Simulation summary

Measurements on MgGa2Se4 (defect chalcopyrite-like, tetragonal, I-4) find a band gap of 2.96 eV (powder, 300 K, UV-Vis-NIR diffuse reflectance). MgGa2Se4 (magnesium gallium selenide) in P-42m was studied in GW (G0W0 from r2SCAN), where its computed E_gap equals 2.72 eV.
Within r2SCAN, Hf3NbZn4 in P4/mmm is found to have a computed E_gap of 0.00 eV.
Experiment gives CrNbO4 (alloy, P42/mnm) a band gap of 2.39 eV (UV-vis diffuse reflectance). Within HSE06, CrNbO4 in Pbcn is found to have a computed E_gap of 3.37 eV.
Within PBEsol, Ba2MgF6 in I4/mmm (applied [001]–[100] shear of +0.75%) is found to have a computed E_gap of 6.94 eV.
LiCl5 in Cm was studied in HSE06, where its computed E_gap equals 3.39 eV.
ErNbO4 (erbium niobate) in C2/c was studied in GW (G0W0 from r2SCAN) (remark: 4f levels left out), where its computed E_gap equals 5.77 eV.
When ZnSb2O6 (P42/mnm) is measured, the band gap is 3.35 eV (powder, UV-vis diffuse reflectance). Within HSE06, ZnSb2O6 (zinc antimonate) in P4_2/mnm is found to have a computed E_gap of 2.77 eV.
Within rev-vdW-DF2, the (100) surface of FrTl2Cl3 in I4/mmm (9.4 Å film) is found to have a computed E_gap of 3.35 eV.